{"formula": "C14H12O4", "sg": "P-1", "xc": "r2SCAN+rVV10", "mean atomic volume [Å³/atom]": 9.0}
{"formula": "Li2Pd3B", "sg": "P4332", "xc": "DFT-r2SCAN", "mean atomic volume [Å³/atom]": 12.9, "observed": "volume = 12.83 Å³/atom (diffraction)"}
{"formula": "Sr-Ni-Pd-In compound SrNiPd2In4", "sg": "R-3m", "xc": "DFT-r2SCAN", "mean atomic volume [Å³/atom]": 21.8}
{"formula": "rutile NbO2", "sg": "P42/mnm", "xc": "DFT-HSE06", "mean atomic volume [Å³/atom]": 11.6, "observed": "NbO2 (I41/a): volume = 11.69 Å³/atom (diffraction)"}
{"formula": "Pt4Ag3Sn", "sg": "I4/mmm", "case": "-1.2% biaxial strain in the (110) plane", "xc": "PET-OMAD-S (machine-learned potential)", "mean atomic volume [Å³/atom]": 15.9}
{"formula": "CV2", "sg": "P-3m1", "xc": "DFT-r2SCAN", "mean atomic volume [Å³/atom]": 10.8, "observed": "CV2 (Pbcn): volume = 10.99 Å³/atom (diffraction)"}
{"formula": "Pb2SnS2Te", "sg": "P-3m1", "case": "at 6 GPa", "xc": "DFT-r2SCAN", "mean atomic volume [Å³/atom]": 25.8}
{"formula": "CsYbI3 (cesium ytterbium iodide)", "sg": "Pnma", "xc": "r2SCAN+rVV10", "mean atomic volume [Å³/atom]": 44.1}
{"formula": "Cs2AuCdI", "sg": "P4/nmm", "case": "at 4 GPa", "xc": "DFT-HSE06", "mean atomic volume [Å³/atom]": 35.6}
{"formula": "Cu7Zn2Ga2", "sg": "Imm2", "xc": "DFT-r2SCAN", "mean atomic volume [Å³/atom]": 12.8}
{"formula": "iron monosilicide", "sg": "Pm-3m", "xc": "rSCAN", "mean atomic volume [Å³/atom]": 10.3}
{"formula": "K2Co2Cl7 (potassium cobalt chloride)", "sg": "P2_1", "xc": "r2SCAN+U+rVV10", "mean atomic volume [Å³/atom]": 26.8}
{"formula": "Ni-Ga-Al compound Ni3Ga2Al", "sg": "P-3m1", "xc": "DFT-r2SCAN", "mean atomic volume [Å³/atom]": 11.8}
{"formula": "Ag7NbS6", "sg": "P1", "xc": "DFT-r2SCAN", "mean atomic volume [Å³/atom]": 21.4, "observed": "Ag7NbS6 (Pc): volume = 20.50 Å³/atom (diffraction)"}
{"formula": "Co2PtNi", "sg": "Amm2", "xc": "EAM (force field)", "mean atomic volume [Å³/atom]": 11.6}
{"formula": "CsCuMoS4 (cesium copper molybdenum sulfide)", "sg": "I-4", "xc": "DFT-r2SCAN", "mean atomic volume [Å³/atom]": 27.2}